DFT results

* RbBaGaTe3 [Cmcm, orthorhombic]: r2SCAN+rVV10 calculated minimum direct energy gap 0.71 eV, calculated band gap including spin-orbit coupling 0.65 eV
* Yb2SiO4(CO3) [P-1, triclinic]: HSE calculated minimum direct energy gap 4.34 eV
* BeGeSb2 [I-42d, tetragonal]: HSE calculated minimum direct energy gap 0.92 eV, calculated band gap including spin-orbit coupling 0.31 eV, calculated SOC-corrected minimum direct gap 0.71 eV
* thortveitite-type dizinc pyrophosphate: GW (G₀W₀@r2SCAN) calculated minimum direct energy gap 7.74 eV, Z(VBM) 0.81, CBM quasiparticle weight Z 0.86, calculated band gap including spin-orbit coupling 7.12 eV, calculated SOC-corrected minimum direct gap 7.74 eV
* MgZn2F6 [P42/mnm, tetragonal]: HSE calculated minimum direct energy gap 7.36 eV, calculated band gap including spin-orbit coupling 6.96 eV
* Cd5Te4Se [P3m1, trigonal]: r²SCAN calculated minimum direct energy gap 0.80 eV; vs observed: Cd5Te4Se (alloy, F-43m): band gap = 1.43 eV (photoluminescence)
* monoclinic lead(II) chromate, geometry optimized with r2SCAN: LC-ωPBE calculated minimum direct energy gap 7.79 eV; vs observed: band gap = 2.3 eV
* Ca3BiP [Pmmn, orthorhombic]: HSE calculated minimum direct energy gap 1.21 eV, calculated band gap including spin-orbit coupling 0.85 eV, calculated SOC-corrected minimum direct gap 0.87 eV
* Pb2VO2(SeO3)2Cl [P21, monoclinic]: HSE calculated minimum direct energy gap 2.50 eV
* Li3Ce3TiS8 [R-3m, rhombohedral]: HSE calculated minimum direct energy gap 2.05 eV
* CsTa3O6(SeO3)2 [P-3m1, trigonal], geometry optimized with r2SCAN: G₀W₀@r2SCAN, plus r2SCAN's shift by spin-orbit coupling calculated minimum direct energy gap 4.65 eV
* KCo2PdCl8 [P-1, triclinic]: HSE calculated minimum direct energy gap 1.45 eV
* BaWNF5 [Cm, monoclinic]: HSE calculated minimum direct energy gap 4.83 eV, calculated band gap including spin-orbit coupling 4.71 eV, density ρ 5.69 g/cm^3, formation energy ΔEcp relative to the most competing phases 50 meV atom⁻¹
* Cs2CdBr4 (caesium tetrabromocadmate) [P21/c, monoclinic]: HSE calculated minimum direct energy gap 4.60 eV, calculated band gap including spin-orbit coupling 4.51 eV
* ZnGaF6 [R-3, rhombohedral]: HSE calculated minimum direct energy gap 1.28 eV
* Rb3K3Bi2 [P3m1, trigonal]: r2SCAN+rVV10 calculated minimum direct energy gap 0.30 eV, calculated band gap including spin-orbit coupling 0.00 eV